Simulation summary

α-silver gallium oxide (R-3m, #166)
functional: r²SCAN+rVV10
ρ_calc: 7.35 g/cm³
decomposition energy (negative if stable): -67 meV per atom
energy of cohesion: 4.44 eV atom⁻¹

ThSeS (P42/mmc, #131)
functional: HSE06 hybrid DFT
volume: 26.4 Å³/atom

MgNa3SbTe (P4/nmm, #129)
functional: HSE06 hybrid DFT
calculated smallest valence-to-conduction band separation at the same k-point: 2.12 eV

GaIn5Te6, two-dimensional crystal
functional: PET-OMat-S+D3(BJ) (machine-learned potential)
formation energy from the elements: -0.21 eV atom⁻¹

Cs2SrHgF6 (Fm-3m)
functional: r2SCAN meta-GGA
volume: 20.4 Å³/atom

Tl4Na (C2/m, #12)
functional: r²SCAN, harmonic
lowest zone-center optical phonon frequency from r2SCAN (imaginary modes shown as negative): 18 cm-1
highest Γ-point phonon frequency without LO-TO splitting (r2SCAN): 112 cm-1
softest cell-doubling zone-boundary phonon in r2SCAN (imaginary frequencies given as negative): -11 cm-1
phonon ω_min (r2SCAN, negative if imaginary, else 0): -11 cm-1
highest r2SCAN phonon frequency: 156 cm-1

NbSiAs (P4/nmm, #129)
functional: r2SCAN meta-GGA
Drude plasma frequency calculated with r2SCAN: 2.14 eV
r2SCAN square-wire resistivity ρ (w = 8 nm, T = 300 K): 82.4 μΩ cm
r2SCAN electron-phonon resistivity at 77 K in the Ziman approximation: 5.26 μΩ cm
phonon-limited (1/ρ)(dρ/dT) at T = 300 K from r2SCAN: 0.38 % per K
Drude relaxation time at 300 K: 26.0 fs
ρ_max/ρ_min over crystal directions in r2SCAN: 1.38

Rh2CaAs2 (I4/mmm, #139)
functional: r2SCAN meta-GGA
remark: the magnetic order is undecided
max. atomic moment: 0.31 Bohr magnetons
magnetisation μ0M: 0.00 T
unsigned degree of spin polarisation at EF: 0.0 %
energetic preference for ferromagnetism over the lowest-lying alternative ordering: -3 meV per magnetic atom

Zn2SeTe (P-4m2, #115)
functional: GW (G0W0 from PBE)
calculated E_gap: 1.81 eV
experiment: ZnSe0.5Te0.5 (alloy, F-43m): band gap = 2.12 eV

Mo (Im-3m), (111) surface, 5.4 Å film
functional: GGA-PBE
N(E) within ~0.2 eV of EF: 1.284 states/eV per atom

Mn2Fe2Co (P4/nmm)
functional: r2SCAN meta-GGA
formation energy from the elements: -0.08 eV atom⁻¹

antifluorite sodium selenide
functional: PBEsol+SOC
reciprocal of the direction-averaged inverse hole effective mass: 0.686 m_0

graphite (carbon) (P63/mmc, #194), biaxially strained by +1.2% in the (0001) plane
functional: HSE06 hybrid DFT
calculated E_gap: 0.00 eV
experiment: unstrained C (graphite, P63/mmc): band gap = 0.0 eV (0 K)

WC-type molybdenum phosphide, under 6 GPa pressure
functional: GGA-PBEsol
volume change: -2.409 %

KAsH2 (C2, #5)
functional: r²SCAN+rVV10
ρ_calc: 2.36 g/cm³
decomposition energy (negative if stable): -2 meV per atom
energy of cohesion: 2.46 eV atom⁻¹

HfMgRb2O4 (P2/m, #10)
functional: r²SCAN+rVV10
formation energy from the elements: -2.72 eV atom⁻¹

Ni5Ag6O8 (P2/m, #10)
functional: r2SCAN meta-GGA
ρ_calc: 7.78 g/cm³
decomposition energy (negative if stable): 16 meV per atom
energy of cohesion: 4.06 eV atom⁻¹
DOS at the Fermi level: 0.20 per eV per atom

CuAgCd (Imma, #74)
functional: GGA-PBEsol
cell length a: 4.958 Å
cell parameter along the b axis: 5.532 Å
lattice parameter c: 7.168 Å
ρ_calc: 9.589 g/cm³
⟨dNN⟩: 2.659 Å
d_min(Cd–first shell): 2.917 Å

bcc tantalum, (001) plane strained biaxially by +3%, remaining dimensions unchanged
functional: GGA-PBEsol
intrinsic resistivity at 300 K: 16.5 μΩ cm
experiment: unstrained Ta (Im-3m): resistivity = 12.4 μΩ cm (bulk)

alpha-aluminum, (001) plane strained biaxially by +1.5%, remaining dimensions unchanged
functional: r2SCAN meta-GGA
ρph(300 K) in the ab plane: 2.377 μΩ cm
phonon contribution to the c-axis resistivity at 300 K: 2.399 μΩ cm
electron-phonon coupling constant λ: 0.414
electron mean free path λ (300 K): 24.07 nm
experiment: unstrained Al (Fm-3m): resistivity = 2.655 μΩ cm (293 K, 99.99+% pure), resistivity = 2.65 μΩ cm (bulk metal), electron–phonon coupling constant = 0.38 (by McMillan's formula, inverted McMillan formula from Tc and the Debye temperature)

thorium nitride chloride (P4/nmm, #129), start: r²SCAN
functional: GW (G0W0 from r²SCAN)
calculated E_gap: 4.09 eV
experiment: band gap = 3.79 eV (UV-vis diffuse reflectance)

Hf2RuC (P63/mmc), on the lattice of Ti2RuC
functional: AM05
N(E) within ~0.2 eV of EF: 0.489 states/eV per atom

samarium niobate (P2/c, #13)
functional: r2SCAN meta-GGA
formation energy from the elements: -3.43 eV atom⁻¹

B(C(F)(F)C(F)(F)F)FCl, 150 °C
functional: B3LYP-D3(BJ)
energy at the saddle point on the oxide surface: 0.05 eV
surface reaction energy on oxide: -0.78 eV

Rh2Hf2SiTe (P-4m2, #115)
functional: r2SCAN meta-GGA
calculated smallest valence-to-conduction band separation at the same k-point: 1.07 eV

La2GeI2 (R-3m)
functional: GGA-PBE
calculated smallest valence-to-conduction band separation at the same k-point: 0.43 eV

InAu3 (Pmmn, #59), non-spin-polarized
functional: GGA-PBE
ρ_calc: 15.46 g/cm³
energy of cohesion: 2.98 eV atom⁻¹
DOS at the Fermi level: 0.32 per eV per atom

Nd2LuO4I (P4/mmm)
functional: GGA-PBE
formation energy from the elements: -2.98 eV atom⁻¹

strontium indate (Fd-3m, #227)
functional: r2SCAN meta-GGA
volume: 15.2 Å³/atom
experiment: SrIn2O4 (Pnma): volume = 13.10 Å³/atom (diffraction)

CdZnS2 (P-4m2), at 1 GPa
functional: PBEsol+D3(BJ)+SOC
calculated Eg^dir: 1.375 eV

Ti4CN3 (Pm-3m, #221)
functional: PBEsol with the coupling to phonons
linear specific heat coefficient: 10.20 mJ/(mol K²)

ThCoAl (C2/m)
functional: r2SCAN meta-GGA
volume: 19.5 Å³/atom